{"formula": "rhodochrosite (MnCO3)", "sg": "R-3c", "xc": "PBE0, Reuss's bound, as under hydrostatic pressure", "compression modulus [GPa]": 103, "expt.": "bulk modulus 107 GPa (calcite structure, powder, 300 K, high-pressure energy-dispersive XRD)"}
{"formula": "Ag3 F8 Hf1", "sg": "Pm-3m, #221", "xc": "r2SCAN", "mean Bader effective charge Q_B of Ag [e]": 1.02, "mean Bader effective charge Q_B of Hf [e]": 2.94, "mean Bader effective charge Q_B of F [e]": -0.75}